DFT results

[r2SCAN] cubic Si₃As₄ [P-43m, No. 215]: magnetization M = 0.00 μB per atom
[PBEsol] rock-salt ZrN [Fm-3m], -0.75% biaxial strain in the (001) plane: frequency of the lowest Γ-point optical mode (negative values denote imaginary frequencies) = 494.6 cm-1, phonon-induced electrical resistivity parallel to the basal plane at 300 K = 10.34 uOhm cm, phonon-induced electrical resistivity in the c direction at 300 K = 11.51 uOhm cm, electron-phonon coupling constant λ = 0.676, conduction-electron mean free path at 300 K = 6.335 nm [observed: unstrained ZrN (Fm-3m): electron–phonon coupling constant 0.6266 (by McMillan's formula); unstrained ZrN (NaCl type, Fm-3m): resistivity 13.6 μΩ cm (298 K); unstrained ZrN (rock-salt, Fm-3m): resistivity 13.6 μΩ cm (bulk, approximate)]
[r2SCAN] trigonal LuAlCO [P3m1, No. 156]: r2SCAN-BTE orientationally averaged lattice thermal conductivity at 300 K in the isotopically pure limit = 20.13 W m-1 K-1, fractional four-phonon contribution to the inverse lifetime of heat-carrying phonons at 300 K from Boltzmann transport theory at the r2SCAN level = 4 %
[Tersoff (force field)] zinc-blende GaAs, +6.75% shear, axes [110] and [001]: frequency of the lowest Γ-point optical mode (negative values denote imaginary frequencies) = 345.3 cm-1
[PBE] beta-HgS [F-43m]: volume per atom = 26.8 Å³/atom [observed: volume 25.05 Å³/atom (diffraction)]
[r2SCAN+rVV10] tetragonal BiUTe [I4/mmm, No. 139]: computed VBM–CBM gap = 0.00 eV
[r2SCAN] trigonal CdZn₂S₂Te [P3m1, No. 156]: m_e* = 0.16 m_0
[r2SCAN] orthorhombic ReNiB [Pnma, No. 62], spin-restricted: mass density = 14.23 g/cm^3, atomization energy per atom = 6.38 eV atom⁻¹, D(E_F) = 0.46 per eV per atom
[HSE06] ZrSnSe₄, 2D sheet, -0.75% in-plane biaxial strain: computed VBM–CBM gap = 0.30 eV
[r2SCAN] zinc-blende InP, at a pressure of 2 GPa: computed direct band gap = 1.199 eV [observed: InP (F-43m): band gap 1.3 eV (p-type)]
[r2SCAN] orthorhombic MgNb₂O₄ [Pnnm, No. 58]: E_f = -2.75 eV atom⁻¹
[PBE] NbN on nitride planes Al·Al·Al·Al·Al·Al·In·Al·Al·Al·Al on GaN at +0% strain (remark: planes in order from the GaN): sheet carrier density = 8.35 10¹²/cm², buckling height of the least buckled nitride plane = 0.58 Å, 2DEG depth z_2DEG = 14.3 Å, energy splitting between quantized subbands = 0.331 eV
[r2SCAN+rVV10] tetragonal Ba₄Cr₂S₄I₅ [I4/m, No. 87]: computed minimum direct energy gap = 0.59 eV
[r2SCAN+rVV10] orthorhombic Cu₂AsS₆ [Pnnm, No. 58]: magnetization M = 0.00 μB per atom
[r2SCAN+rVV10] BaHgSbP [P4/nmm]: total solar absorptance of a smooth, flat surface = 51 %, −ε_1/ε_2 at 633 nm = 0.00, reflectance at 633 nm = 36 %
[vdW-DF] Ge2N2O [Cmc21]: directionally averaged hole effective mass (harmonic mean) = 1.512 m_0